Calculated properties

crystal & symmetry & case & functional & remark & result & expt. \\
\hline
CoPt$_{3}$ & P4/mmm & - & DFT-r2SCAN & - & atomic volume 14.3 Å^3/atom & CoPt3 (Pm-3m): volume = 14.06 Å³/atom (diffraction) \\
AlBaGe$_{2}$Zn & I$\bar{4}$m2 & - & DFT-r2SCAN & - & main component V$_{zz}$ of the EFG tensor at Ba 2.20 ×10²¹ V/m²; Ba-site field-gradient asymmetry parameter 0.00; magnitude of e²qQ/h at the Ba site 12.6 MHz; position of the highest-frequency peak in the barium NQR spectrum 6.29 MHz; main component V$_{zz}$ of the EFG tensor at Zn -0.42 ×10²¹ V/m²; Zn-site field-gradient asymmetry parameter 0.00 & - \\
Ga$_{6}$Ru & Cmcm & - & DFT-r2SCAN & - & reflectance dip wavelength 470 nm; reflectance at the dip 60 % & - \\
GeSbTe$_{3}$ & R$\bar{3}$ & - & r2SCAN+rVV10 & - & phonon free energy F$_{ph}$(50 K) 19 meV atom⁻¹; phonon free energy F$_{ph}$(100 K) 10 meV atom⁻¹; phonon free energy F$_{ph}$(200 K) -20 meV atom⁻¹; phonon free energy F$_{ph}$(298 K) -62 meV atom⁻¹; phonon free energy F$_{ph}$(600 K) -235 meV atom⁻¹; phonon free energy F$_{ph}$(1000 K) -524 meV atom⁻¹ & - \\
P$_{2}$SrZr & R$\bar{3}$m & - & DFT-HSE06 & - & atomic volume 22.9 Å^3/atom & - \\
C$_{6}$H$_{9}$NO$_{6}$ & Cc & - & r2SCAN+rVV10 shifted to the HSE06 gap & - & E$_{onset}$ (direct absorption, α = 1/μm) 6.96 eV; calculated energy difference ΔE (absorption onset minus band gap) 0.27 eV; E$_{onset}$ (direct absorption, α = 10/μm) 7.67 eV; α$_{direct}$ at λ = 589 nm 0.00 per μm; theoretical maximum power conversion efficiency of a 0.5 μm thick solar cell from direct absorption 0.0 % & - \\
Br$_{3}$IrLa$_{3}$ & I4$_{1}$32 & - & r2SCAN+rVV10 & - & cohesive energy of the solid 5.23 eV/atom; ρ 6.33 g/cm³; DFT+SOC formation energy -1.694 eV/atom & - \\
O$_{9}$Re$_{2}$Sm$_{3}$ & P$\bar{1}$ & - & r2SCAN shifted to the HSE06 gap & - & refractive index at 589 nm in a direction 28° from the b axis 2.24; index of refraction at 589 nm for light polarized 36° from the c-axis 2.57; index of refraction at 589 nm for light polarized 57° from the c-axis 2.86 & - \\
Bi$_{2}$O$_{10}$Se$_{3}$ & C2/c & (310)-oriented surface, top layer Bi, then BiO$_{3}$, from the bulk band edges & DFT-r2SCAN & - & surface ionization energy 6.76 eV & - \\
C$_{6}$F$_{8}$O$_{4}$ & P$\bar{1}$ & -3% uniaxial strain parallel to [100] & r2SCAN+D3(BJ) & doubtful & hole effective mass (harmonic mean over directions) 7.264 m_e & - \\
AlGaSb$_{2}$ & I$\bar{4}$2d & (001)-oriented surface, top layer a half layer of Sb, then GaAl & r2SCAN+rVV10 & - & unoccupied surface-state position below the conduction band edge 0.26 eV; azimuthally averaged tensile surface stress 1.2 N/m & - \\
C$_{2}$H$_{4}$N$_{2}$O$_{4}$ & P$\bar{1}$ & - & r2SCAN+rVV10 & - & atomic volume 9.3 Å^3/atom & volume = 9.93 Å³/atom (100 K, diffraction) \\